Crystal, Space group, Theory, Remark, Computed band gap [eV], experimental value
AcLi2CsSb2, "P-3m1, #164", HSE06, -, 1.24, -
Sm3CBr5, "P-1, #2", HSE06, 4f levels left out, 0.87, -
ScLiTe2, "Imm2, #44", M06-SX, -, 1.37, -
AuRbI6, "P-1, #2", r2SCAN+rVV10, -, 0.81, -
In2Se5, C2/m, DD-r2SCANH with spin-orbit coupling, -, 1.61, -
Ga3AlSb4, Cm, TASK, -, 0.58, -
C6H2PO2F5, "P21, #4", HSE06, -, 5.04, -
EuH2, P63/mmc, HSE06, -, 0.16, EuH2 (Pnma): band gap = 1.85 eV (optical absorption)